hexagonal Cs6CmS4 [P63mc, no. 186] by r²SCAN+rVV10 => largest spin moment within a sphere 6.63 μB, mean spin splitting in the top 1 eV of filled states 0.000 eV, mean spin splitting in the bottom 1 eV of empty states 0.008 eV, best other order less best altermagnet 6.0 meV per magnetic atom
tetragonal ScRuSbO6 [P42nm, no. 102] by r2SCAN meta-GGA => largest spin moment within a sphere 1.15 μB, best other order less best altermagnet -2.1 meV per magnetic atom
rhombohedral NiRuF6 [R-3, no. 148] by r²SCAN+U => largest spin moment within a sphere 1.73 μB
orthorhombic SrCaAl [Pnma, no. 62] by r2SCAN meta-GGA => largest spin moment within a sphere 0.16 μB
monoclinic Ti2Se [C2/m, no. 12] by r2SCAN meta-GGA => largest spin moment within a sphere 0.74 μB
triclinic VO2 [P-1, no. 2] by r²SCAN+U => largest spin moment within a sphere 1.42 μB
triclinic InPuO4(OH)2 [P-1, no. 2] by r²SCAN+U => largest spin moment within a sphere 1.04 μB
orthorhombic CrF5 [Pnma, no. 62] by r²SCAN+U+rVV10 => largest spin moment within a sphere 0.83 μB, best other order less best altermagnet -0.2 meV per magnetic atom
Rb3USn2S6 [C2/m] by r²SCAN+rVV10 => largest spin moment within a sphere 1.25 μB
tetragonal TiMnIrAl [I-4m2, no. 119] by r2SCAN meta-GGA => largest spin moment within a sphere 3.61 μB
trigonal Tl2MnTeO6 [P-31c, no. 163] by r²SCAN+U+rVV10 => largest spin moment within a sphere 2.63 μB
trigonal LiBaCuF6 [P312, no. 149] by r2SCAN meta-GGA => largest spin moment within a sphere 1.22 μB
monoclinic Na2CeHfSe4 [P2/m, no. 10] by r²SCAN+rVV10 => largest spin moment within a sphere 1.03 μB
monoclinic MnCr2S4 [C2/m, no. 12] by r2SCAN meta-GGA => largest spin moment within a sphere 4.23 μB [observed: MnCr2S4 (Fd-3m): ordered moment 4.7 μB (powder, for Mn, 4.2 K, neutron diffraction)]
rhombohedral CsYbS2 [R-3m, no. 166] by r²SCAN+rVV10 => largest spin moment within a sphere 0.77 μB
trigonal BaRuVO6 [P312, no. 149] by r2SCAN meta-GGA => largest spin moment within a sphere 1.51 μB